r²SCAN+SOC gives Sc3BiSbTe (C2/c) (remark: doubtful: it includes the strain energy of another functional's geometry) a formation enthalpy of -1.11 eV/atom. r²SCAN+rVV10 predicts that Pd3V4Te16 (C2/m) has a mean atoms-in-molecules (AIM) basin volume for Pd of 17.8 Å^3, a mean atoms-in-molecules (AIM) basin volume for V of 11.2 Å^3 and a mean atoms-in-molecules (AIM) basin volume for Te of 31.4 Å^3. RPBE predicts that TiBe12 (I4/mmm) has a formation enthalpy of -0.14 eV/atom. HSE gives a defect pair of a substitutional aluminum impurity and a substitutional phosphorus impurity in diamond-cubic Ge (Fd-3m, #227) a net spin magnetic moment ms at defect charge 0 of 0 μB. r²SCAN gives Al20 V2 Y1 (Fd-3m, #227) (remark: metallic, and in good metals electrons carry most of the heat) a ratio of bulk modulus to shear modulus of 1.60, a vl of 7.56 km/s, a shear-wave speed cs of 4.41 km/s, an average sound velocity of 4.90 km/s, a Debye temp. of 576 K and a minimum phonon thermal conductivity of 1.4 W/mK. In the lab, it shows a Debye temperature of 420 K (cubic CeCr2Al20 type, ceramic, calorimetric, heat capacity). r²SCAN predicts that Be1 N2 Sn1 (Pna2_1, #33) has a vibrational Helmholtz energy A_vib at 50 K of 88 meV/atom, a vibrational Helmholtz energy A_vib at 100 K of 87 meV/atom, a vibrational Helmholtz energy A_vib at 200 K of 81 meV/atom, a vibrational Helmholtz energy A_vib at 298 K of 70 meV/atom, a vibrational Helmholtz energy A_vib at 600 K of 5 meV/atom and a vibrational Helmholtz energy A_vib at 1000 K of -134 meV/atom. GAM gives Mo1 Ta2 (P4/nmm, #129) a near-Fermi-level density of states (DOS, window half-width ≈ 0.2 eV) of 0.884 states/eV per atom, an isotropic shear modulus μ (Hill approximation) of 105.5 GPa, an E_Hill of 272.5 GPa, an elastic modulus C11 of 341.6 GPa, an elastic modulus C12 of 149.8 GPa and an elastic modulus C13 of 167.0 GPa. r²SCAN predicts that Pd1 Pt7 (Fm-3m, #225) (biaxial ε∥ = +0.75%, (001) plane) has a near-Fermi-level density of states (DOS, window half-width ≈ 0.2 eV) of 1.839 states/eV per atom, an energy relative to the unstrained structure of 1.208 meV/atom and an avg. in-plane stress (+ = tension) of 1.597 GPa. r²SCAN predicts that S3 Sc1 Zr1 (P-6c2, #188) has a 400–700 nm absorption cross section per volume of a sphere in water in the small-particle limit of 6.7 μm²/μm³ and a 700–1350 nm absorption cross section per volume of a sphere in water in the small-particle limit of 11 μm²/μm³. HSE predicts that As1 In3 Se6 (P-1, #2) has a calculated band-gap energy of 1.41 eV. band alignment in G0W0 (on r²SCAN's bands) predicts that a (0001) slab of O2 Rb1 Sc1 (P6_3/mmc, #194) has a G0W0 ionization potential of the most stable surface of 2.58 eV and a depth of the G0W0 quasiparticle conduction band edge below the vacuum level of -3.42 eV. HSE predicts that CrFeSi2 (P21) has a calculated band-gap energy of 0.00 eV.